Calculated properties

[r²SCAN] cubic Mg3MnCo2 in #227: net moment = 0.0 μB/atom
[r²SCAN] rhombohedral W2MnFe3 in #166: net moment = 0.0 μB/atom
[r²SCAN] tetragonal Ti3Pd4 in #139: net moment = 0.0 μB/atom
[r²SCAN] tetragonal AgFeO2 in #122: net moment = 0.0 μB/atom
[BLYP] Co2HfGa in P4/mmm, +3% biaxial strain in the (001) plane: net moment = 0.1 μB/atom; vs experimental value: unstrained Co2HfGa (Fm-3m): saturation moment per atom 0.15 μB
[r²SCAN] orthorhombic V12PdSn3 in #47: net moment = 0.0 μB/atom
[r²SCAN+U] tetragonal CuFeAlO4 in #91: net moment = 0.6 μB/atom
[r²SCAN+U] TlFePaO5 in P-1: net moment = 0.0 μB/atom
[rev-vdW-DF2] hexagonal close-packed Tb (remark: 4f moments left out): net moment = 0.0 μB/atom; vs experimental value: saturation moment per atom 9.25 μB
[HSE06] Co2B in I4/mcm, at 7.5 GPa: net moment = 1.0 μB/atom; vs experimental value: Co2B (I4/mcm) at ambient pressure: saturation moment per atom 0.507 μB (printed per 3d atom)
[r²SCAN+rVV10] MgRhTe in F-43m: net moment = 0.0 μB/atom
[r²SCAN] cubic Ba4Sr4Zn4TaW3O24 in #215: net moment = 0.0 μB/atom